Measured properties

composition, source, cell volume V
"H4RhC5IN2O2 (P21/c, 60 atoms per cell, 180 K, diffraction)", experimental, "905.1 Å³, or 15.09 Å³ per atom"
"VCl2 (CdI2 type, P-3m1, Z = 1)", experimental, "65.53 Å³, or 21.84 Å³ per atom"
"PtSb (NiAs type, P63/mmc, Z = 2)", experimental, "80.98 Å³, or 20.24 Å³ per atom"
"CsCl (Pm-3m, 2 atoms per cell, 300 K)", experimental, "68.94 Å³, or 34.47 Å³ per atom"
"Na3MgC2ClO6 (Fd-3, Z = 16, diffraction)", experimental, "2785 Å³, or 13.39 Å³ per atom"
"Cr3BO6 (Pnma, 40 atoms per cell, diffraction)", experimental, "365.4 Å³, or 9.14 Å³ per atom"
"AgBiS2 (β, matildite, R-3m, hexagonal axes, Z = 3)", experimental, "273.4 Å³, or 22.79 Å³ per atom"
"Mn2GeO4 (olivine, Pnma, 28 atoms per cell, 4.5 K, Pnma setting, powder neutron diffraction)", experimental, "339.9 Å³, or 12.14 Å³ per atom"